DFT results

| Compound | Space group | Case | observed | Theory | Remark | Result |
|---|---|---|---|---|---|---|
| Cu2Al2Se3S | C2 | Se vacancy, site 2a at 0 0.73 0, in the growth that favours it most | - | r²SCAN with HSE06 band edges | - | formation energy (charge +2, Fermi level at VBM) 1.28 eV; formation energy (charge +1, Fermi level at VBM) 2.72 eV; formation energy (charge 0, Fermi level at VBM) 2.44 eV; formation energy (charge -1, Fermi level at VBM) 4.15 eV; formation energy (charge -2, Fermi level at VBM) 6.21 eV; formation energy (charge -3, Fermi level at VBM) 9.59 eV |
| Ge1 Mg3 Te4 | I$\bar{4}$2m, no. 121 | - | - | HSE06 hybrid DFT | - | calculated energy band gap 1.54 eV |
| As1 La1 P4 | P2$_{1}$/m, no. 11 | - | - | r2SCAN meta-GGA | - | ε(0) 14.1 |
| Cu1 F6 Pb1 | P$\bar{1}$, no. 2 | - | - | r²SCAN+U | - | ΔE$_{f}$ -2.02 eV atom⁻¹ |
| MgMoF6 | C2/m | - | - | r²SCAN+D3(BJ)-ATM | - | ΔE$_{f}$ -3.07 eV atom⁻¹ |
| C11H6O4 | P-1 | - | - | r²SCAN+rVV10 | - | energy above the hull (EAH) 239 meV atom⁻¹; cohesive energy E$_{c}$ 5.57 eV atom⁻¹; density 1.69 g/cm^3 |
| Sr2AgGaN | P21/m | - | - | r2SCAN meta-GGA | - | resistivity–mean free path product along the worst axis 65.2 ×10⁻¹⁶ Ω m² |
| Ba2 Rh2 Sb1 | C2/c, no. 15 | - | - | r²SCAN+rVV10 | - | bare plasma frequency ω$_{pl}$ 1.51 eV; square root of the mean-square Fermi velocity 3.59 ×10⁵ m/s; resistivity–mean free path product (ρλ) 84.2 ×10⁻¹⁶ Ω m²; minimum plasma energy ħω_p 1.21 eV; maximum Drude plasma frequency 1.90 eV; best-axis ρλ 57.8 ×10⁻¹⁶ Ω m² |
| LiAuP2 | Cc | - | - | r2SCAN meta-GGA | - | energy above the hull (EAH) 6 meV atom⁻¹; cohesive energy E$_{c}$ 3.35 eV atom⁻¹; density 6.16 g/cm^3; energy of formation including the spin-orbit interaction -0.411 eV atom⁻¹ |
| La5 S4 Sb1 | Immm, no. 71 | 121Sb Mössbauer spectrum | - | r²SCAN+rVV10 | - | Sb Mössbauer isomer shift with respect to InSb 1.02 mm/s; quadrupole coupling eQV_zz at the Sb site 1.26 mm/s; zz component of the Sb electric-field-gradient tensor in its principal axis system -2.87 ×10²¹ V/m²; Sb-site field-gradient asymmetry parameter 0.19 |
| Be1 Mg1 Se2 | P$\bar{4}$m2, no. 115 | - | - | r2SCAN meta-GGA | doubtful | lattice thermal conductivity parallel to c (300 K) 19.98 W m-1 K-1 |
| Cr3 Ni4 V9 | P$\bar{4}$2m, no. 111 | - | - | r2SCAN meta-GGA | - | net spin moment 0.01 Bohr magnetons per atom |
| As1 Cu3 S2 Se2 | C2, no. 5 | at 300 kelvin | - | r2SCAN meta-GGA | - | upper cut-off frequency enclosing 50% of the integrated spectral thermal conductivity κ(ω) for 100 nm grains 45 cm⁻¹; upper cut-off frequency enclosing 90% of the integrated spectral thermal conductivity κ(ω) for 100 nm grains 92 cm⁻¹ |
| Ga1 O2 Pt1 | R$\bar{3}$m, no. 166 | - | - | r2SCAN meta-GGA | - | D(E$_{F}$) 0.12 per eV per atom |
| Al4 As4 Cd1 Se1 | R3m, no. 160 | In atom occupying a Cd lattice site ($\mathrm{In_{Cd}}$), at the chemical potential limit most favorable to the defect | - | r²SCAN with HSE06 band edges | - | formation energy (charge +1, Fermi level at VBM) -0.84 eV; formation energy (charge -1, Fermi level at VBM) 3.09 eV |
| K2Hf3OF12 | R-3m | - | - | r2SCAN meta-GGA | - | centroid of the K-projected phonon DOS 119 cm⁻¹; centroid of the Hf-projected phonon DOS 174 cm⁻¹; centroid of the O-projected phonon DOS 528 cm⁻¹; centroid of the F-projected phonon DOS 316 cm⁻¹ |
| O32 Ta1 Ti15 | P$\bar{4}$m2, no. 115 | - | - | r²SCAN+U | metallic, and in good metals electrons carry most of the heat | B/G 3.11; longitudinal speed of sound 8.14 km s⁻¹; shear wave velocity 3.86 km s⁻¹; Debye velocity 4.34 km s⁻¹; Debye temperature θ$_{D}$ 572 K; κ$_{ph}$,min 1.7 W m-1 K-1 |
| WCrMnAl | F-43m | - | - | r²SCAN with spin–orbit coupling | - | m$_{L}$(W) with spins along the a direction -0.041 μB; m$_{L}$(Mn) with spins along the a direction 0.041 μB; m$_{L}$(Al) with spins along the a direction 0.008 μB |
| YbPdSn | P-62m | - | - | r2SCAN meta-GGA | - | zz component of the Sn electric-field-gradient tensor in its principal axis system -10.6 ×10²¹ V/m²; Sn-site field-gradient asymmetry parameter 0.11 |
| EuCo2As2 | I4/mmm | - | - | r2SCAN meta-GGA | - | Eu-5d N(E$_{F}$) per eV per Eu atom 0.32; Eu-4f N(E$_{F}$) per eV per Eu atom 0.59; Co-3d N(E$_{F}$) per eV per Co atom 0.56; As-4s N(E$_{F}$) per eV per As atom 0.030; As-4p N(E$_{F}$) per eV per As atom 0.18 |
| C4 Fe1 K2 O4 | Fddd, no. 70 | - | - | r2SCAN meta-GGA | - | net spin moment 0.00 Bohr magnetons per atom |
| Ba1 O1 S1 Zn1 | Cmcm, no. 63 | - | a = 3.962, b = 12.854, c = 6.117 Å (240 K, diffraction, on the paper's own axes) | revPBE | - | unit cell dimension a 4.011 Å; b 13.184 Å; lattice constant c 6.225 Å |
| Ga4 V2 Zn1 | I4/mmm, no. 139 | - | - | DFT (PBEsol) | - | density of states N(E) averaged over approximately E$_{F}$ ± 0.2 eV 0.482 states/eV per atom |
| B4 Ir5 Sc2 | Fmmm, no. 69 | neutral Ir monovacancy ($\mathrm{V_{Ir}}$) (site 2 of 3), supercell size: 33 atoms, reference: pure elements | - | rev-vdW-DF2 | doubtful: it includes the strain energy of another functional's geometry | defect formation enthalpy ΔH$_{f}$ 2.40 eV |